Computed values

Within DFT-HSE06, 2H-cuprous aluminate is found to have a calculated energy gap of 3.53 eV.

UFeSi2 in Pnma was studied in DFT-r2SCAN, where its calculated energy gap equals 0.00 eV.

KNa2BiCl6 in R3 was studied in HSEsol, where its calculated energy gap equals 5.09 eV.

Tl2HgGeTe4 in I-42m was studied in r2SCAN+rVV10, where its calculated energy gap equals 0.15 eV.

BaSi2Se5 in Pnma, No. 62 was studied in r2SCAN+rVV10, where its calculated energy gap equals 1.66 eV.

Within DFT-HSE06, AlInCu2O4 in C2/m, No. 12 is found to have a calculated energy gap of 2.34 eV.

BaLi4Sb2 in R-3m, No. 166 was studied in DFT-HSE06, where its calculated energy gap equals 1.03 eV.

TiPtSn in F-43m (on the lattice of TiPtGe) was studied in GW (G0W0@PBE), where its calculated energy gap equals 1.25 eV.

Within r2SCAN+rVV10, Zn2Cs4TeS3 in Cm, No. 8 is found to have a calculated energy gap of 2.95 eV.

CuNb2C MAX phase was studied in DFT-r2SCAN, where its calculated energy gap equals 0.00 eV.

Within r2SCAN+rVV10, Al2Fe3Si3 in P-1, No. 2 is found to have a calculated energy gap of 0.41 eV. Measurements on it find a band gap of 0.18 eV (polycrystal, Arrhenius plot of resistivity).

Within HSE06+D3, CuI (copper iodide) in Pnma, No. 62 is found to have a calculated energy gap of 2.54 eV. When CuI (γ, F-43m) is measured, the band gap is 3.1 eV (direct).

A 2D sheet of BiSbSeTe2 (double layer, interlayer rotation 180°, Te at the Sb top site) was studied in DFT (LDA), where its calculated energy gap equals 0.51 eV.

Within GW (G0W0@PBE), HfPtSi in F-43m (-1.5% biaxial strain in the (111) plane) is found to have a calculated energy gap of 1.63 eV.

Within r2SCAN+rVV10, ScSeBr in Pmmn is found to have a calculated energy gap of 1.78 eV.

Within G0W0 with spin-orbit coupling, Lu4Nb3O16As in P-4, No. 81 is found to have a calculated energy gap of 5.87 eV.

Within DFT-HSE06, 2H-silicon is found to have a calculated energy gap of 0.98 eV. In the lab, it shows a band gap of 1.2 eV (4-layer polytype, optical transmission).

Cd2LaNaO4 in C2/c, No. 15 was studied in DFT-HSE06, where its calculated energy gap equals 3.05 eV.

Ge4SSe7 in C2, No. 5 (under biaxial strain of +1.5% in the (010) plane, other dimensions fixed) was studied in r2SCAN+D3(BJ), where its calculated energy gap equals 2.14 eV.

Within RPBE, Ge3HfTi2O9 in P4mm, No. 99 is found to have a calculated energy gap of 1.50 eV.

Within PBE0@PBE, NaH (sodium hydride) in Fm-3m, No. 225 is found to have a calculated energy gap of 5.53 eV.

Within rSCAN, AlIn2N3 in I-4m2, No. 119 is found to have a calculated energy gap of 0.88 eV.

ZrHfCl8 in P2, No. 3 was studied in DFT-HSE06, where its calculated energy gap equals 4.83 eV.

Within DFT-HSE06, the (11-20) surface of ScGaN2 in P3m1 (10.2 Å film) is found to have a calculated energy gap of 2.90 eV.

Rb2LiAlF6 in Fm-3m was studied in DD-r2SCANH with spin-orbit coupling, where its calculated energy gap equals 13.89 eV.

WRbCsO4 in P-3m1, No. 164 was studied in DFT-r2SCAN, where its calculated energy gap equals 4.86 eV.

NbBO4 in I41/a was studied in DD-r2SCANH with spin-orbit coupling, where its calculated energy gap equals 4.28 eV.

Within HSEsol, Cs3SbSe3 in P213 is found to have a calculated energy gap of 3.08 eV.

Within r2SCAN+rVV10, Cs2Na2SiSe4 in Ibam is found to have a calculated energy gap of 2.66 eV.

Within HSE06@PBE, rock-salt BaTe in Fm-3m (+2% biaxial strain in the (110) plane) is found to have a calculated energy gap of 2.14 eV.

Within r2SCAN+rVV10, KCsTe3 in Imm2, No. 44 is found to have a calculated energy gap of 0.93 eV.

Sr2NH (strontium nitride hydride) in R-3m, No. 166 was studied in HSE06@PBE, where its calculated energy gap equals 2.93 eV.